With r2SCAN, we obtain for ScAgSn in P63mc a 11 component of the elastic stiffness tensor in Voigt notation of 154 GPa, a 12 component of the elastic stiffness tensor in Voigt notation of 81.6 GPa, a 13 component of the elastic stiffness tensor in Voigt notation of 45.5 GPa, a 33 component of the elastic stiffness tensor in Voigt notation of 119 GPa and a 44 component of the elastic stiffness tensor in Voigt notation of 46.6 GPa.
Calculations on the (21̄1̄3) rhombohedral NiAl₂GeO₆ surface in R3 with r2SCAN (remark: may be polar) yield an E_surf of 1.84 J m⁻².
Calculations on monoclinic Mg(H₂PO₄)₂·2H₂O in P2₁/c with HSE06 yield a calculated E_g of 7.66 eV.
Calculations on orthorhombic Ca₄PdAu in Pmn2₁ with r2SCAN yield an atomic volume of 27.9 Å3/atom.
With r2SCAN, we obtain for MgSn2O5 in Cmcm a modulus of rigidity (G) of 66.8 GPa, a tensile modulus of 175 GPa, a Poisson ratio of 0.31, a crystal density of 5.46 g/cc, a bulk modulus B of 152 GPa and an A^U of 0.56.
With r2SCAN, we obtain for tetragonal ScMnCu₄In₂ in P4/mmm a shortest Cu–In bond length of 2.68 Å, a shortest Mn–Cu bond length of 2.68 Å and a shortest Sc–Cu bond length of 2.76 Å.
With r2SCAN, we obtain for the (130) orthorhombic LaBiAl₂O₆ surface in Imm2 (terminated by a half-occupied layer of LaO, with O beneath) a filled surface-state level above E_v of 0.23 eV, an E_CBM − E_SS (lowest unoccupied surface state) of 0.22 eV and a mean of the two principal surface stresses (tension positive) of 1.1 N/m.
Calculations on C24H12Br2O6 in P-1 with r2SCAN+rVV10 shifted to the HSE06 gap yield a direct absorption onset at α = 1 μm⁻¹ of 4.57 eV, a calculated onset energy in excess of the band gap E_g of 0.09 eV, a direct absorption onset at α = 10 μm⁻¹ of 4.68 eV, an absorption coefficient at 589 nm from direct transitions of 0.00 per μm and a theoretical maximum power conversion efficiency of a 0.5 μm thick solar cell from direct absorption of 0.0 %.
With r2SCAN, we obtain for PdHf3O8 in P2 (partner: Pt(111)) a r²SCAN adhesion energy per unit area on platinum (111) of 2.42 J m⁻² and a r2SCAN wetting ratio with Pt(111) of 0.71.
Calculations on triclinic C₁₅H₁₃Br₂ClN₂O₃ in P1̄ with r2SCAN+rVV10 yield a CBM effective mass of 3.20 m_e.
With r2SCAN, we obtain for cubic NbMoMn₄ in F4̄3m (remark: With all its spins parallel, the crystal lies 146 meV per spin above this order in r2SCAN, which is far less than in the model. So its spins don't follow the model, and none of these values can be relied on) a mean combined spin moment of each Mn atom and the polarization it induces of 2.79 μ_B.
Calculations on a Cu₂ZnSiS₄(010) [Pmn2₁]/PbZrO₃(011) [Pbam] stack with r2SCAN+rVV10 yield a work of separation (WoS) of 0.562 J m⁻², a minimum interfacial distance of 1.98 Å and an interfacial dipole of 0.403 eV.
Calculations on CoCO3 in R-3c (at 300 K) with r2SCAN+U yield a lattice thermal conductivity along the a axis within a single 100 nm grain of 7.8 W m-1 K-1, a lattice thermal conductivity κ_L of an individual 100 nm crystallite along the b axis of 7.8 W m-1 K-1 and an intragrain lattice thermal conductivity along c for a grain size of 100 nm of 7.6 W m-1 K-1.
With HSE06, we obtain for tetragonal CsMg₄SbBi₂ in P4/mmm a calculated widest band gap in the vicinity of the Fermi level of 1.322 eV and a calculated HOMO-LUMO gap of 1.322 eV.
Calculations on trigonal Ba₂Pd₁₂Bi₇ in P3̄ with r2SCAN+rVV10 (remark: with most of the surface rearranged) yield an elongation of the crystal's equilibrium form of 1.19, a Wulff shape flatness of 1, an area fraction of the dominant facet family in the Wulff shape of 55 %, a mean specific surface energy of the Wulff polyhedron of 0.81 J m⁻², a formation energy E_f of 5 nm NPs of -0.290 eV atom⁻¹ and a sphericity of the Wulff shape of 0.92.
With r2SCAN, we obtain for orthorhombic NbV₃Ru₂ in Cmmm a DOS(E_F) of 0.55 per eV per atom.
Calculations on SrAuGe2 in Cmcm with r2SCAN (remark: metallic, and in good metals electrons carry most of the heat) yield a Pugh's ratio B/G of 3.26, a P-wave velocity V_P of 3.46 km/s, a v_t of 1.61 km/s, a mean sound speed of 1.82 km/s, a Debye temperature of 190 K and a κ_L,min of 0.46 W m-1 K-1.
With HSE06, we obtain for a v(Cu)⁰ center in hexagonal KCuTe in P6₃/mmc (24 atoms per supercell) a calculated HOMO-LUMO gap of 0.000 eV.
Calculations on tetragonal Rh₃Cd₂In in P4/mmm with LDA yield an atomic volume of 15.7 Å3/atom.
With HSE06, we obtain for C(O)–Hᵢ in monoclinic HfO₂ (remark: C_O–H_i(+7) may not be converged; the host may rearrange around C_O(+6); C_O(+6) may not be converged) an E_bind (positive means attraction) for Fermi level at the host's own trapped hole's level of -1.83 eV.
Calculations on orthorhombic NbFeRhPt in Pmmm with r2SCAN yield an imaginary part of the dielectric constant due to interband transitions at 0.5 eV of 19, an imaginary part of the dielectric constant due to interband transitions at 0.75 eV of 21, an imaginary part of the dielectric constant due to interband transitions at 1 eV of 20, an imaginary part of the dielectric constant due to interband transitions at 1.25 eV of 27, an imaginary part of the dielectric constant due to interband transitions at 1.5 eV of 36 and an imaginary part of the dielectric constant due to interband transitions at 2 eV of 48.
With r2SCAN+rVV10, we obtain for monoclinic C₅H₅Br₃GaN in P2₁/c a ΔH_f of -0.31 eV atom⁻¹.
With r2SCAN, we obtain for Ba2LaSbO6 in C2/m an ω_LO,max of 683 1/cm.
With r2SCAN with HSE06 band edges, we obtain for a Nb(Si) center in β-SiC (remark: further charges may be stable) a ZPL energy for hole capture by the 0 charge state of 2.02 eV, a lattice reorganization energy λ (h⁺ capture, initial q = 0) of 0.30 eV, an average phonon energy for hole capture in charge state 0 of 86 meV, a lower bound on the Huang–Rhys factor S for hole capture in charge state 0 of 3.5, a classical activation energy for non-radiative capture of a hole by the defect with charge 0 of 2.51 eV and a PL band maximum ħω_max for radiative capture of a VBM hole in charge state 0 of 1.72 eV.
With r2SCAN+rVV10, we obtain for rhombohedral ZrS₂ in R3̄m an E_vac − E_CBM (monolayer) of 5.26 eV, a vertical distance between the top and bottom atoms of a layer of 2.88 Å, a lattice strain on going from bulk to free-standing monolayer of 0.0 %, an interlayer distance in the bulk crystal of 5.99 Å and a closest atomic contact between neighboring layers of 3.77 Å.
With r2SCAN with spin–orbit coupling, we obtain for electrons in the conduction band of monoclinic Ag₂HgGeTe₂Se₂ in C2 (remark: The undoped crystal's own electrons and holes change the coefficient by 10 μV/K or more up to 10¹⁸ per cm³ at 600 K and up to 10¹⁹ at 900 K, and the second set's often at heavier doping and lower temperature too. Those values hang on the gap, and on giving electrons and holes the same relaxation time. r2SCAN usually makes a gap too narrow. HSE06 gives these bands a gap of 0.46 eV) a peak τ-scaled power factor σS²/τ at 300 K of 4.8 ×10¹⁰ W/(m K² s), a peak τ-scaled power factor σS²/τ at 600 K of 17 ×10¹⁰ W/(m K² s) and a peak τ-scaled power factor σS²/τ at 900 K of 32 ×10¹⁰ W/(m K² s).
With r2SCAN+rVV10, we obtain for cotunnite (PbCl2) in Pnma a calculated smallest direct gap including spin–orbit coupling (SOC) of 3.70 eV. As measured, it has a band gap of 4.86 eV (probably a direct gap, at an unstated temperature, from optical spectra, on microcrystals embedded in NaCl).
Calculations on Hf3Ni2Ge3 in Cmcm with r2SCAN yield a real part of the dielectric function at 633 nm of 4.2 and an imaginary part of the relative permittivity at 633 nm of 18.
With r2SCAN, we obtain for Sr3Zn2Si2 in C2/m a 3d orbital population per Zn atom (occupied states) of 10, an occupied Zn 3d band centre relative to E_F of -7.50 eV, a 3p orbital population per Si atom (occupied states) of 3.9 and an occupied Si 3p band centre relative to E_F of -1.95 eV.
With r2SCAN, we obtain for SrPtGa2 in Cmcm a 5d orbital population per Pt atom (occupied states) of 9.0, an occupied Pt 5d band centre relative to E_F of -3.70 eV, a 4s orbital population per Ga atom (occupied states) of 1.3, an occupied Ga 4s band centre relative to E_F of -6.31 eV, a 4p orbital population per Ga atom (occupied states) of 2.3 and an occupied Ga 4p band centre relative to E_F of -2.93 eV.
With r2SCAN+rVV10, we obtain for orthorhombic Rb₂AgTaS₄ in Fddd a magnetic moment of 0.00 μB per atom.
Calculations on Zr2Ti2BiSb in I4mm with PET-OMAD-S (machine-learned potential) yield an atomic volume of 20.5 Å3/atom.